Compound; Space group; System; Functional; Remark; Volume [Å³ per atom]; measured
Ba3O11Te4; P-1, #2; -; DFT-r2SCAN; -; 18.7; volume = 18.23 Å³/atom (diffraction)
Cl2HgSSb2Se; Cm, #8; (100)-plane biaxial strain: -2%; PET-OMat-S (machine-learned potential); doubtful: it relaxed to a cell whose proportions differ from the given one's by over 8%; 30.9; -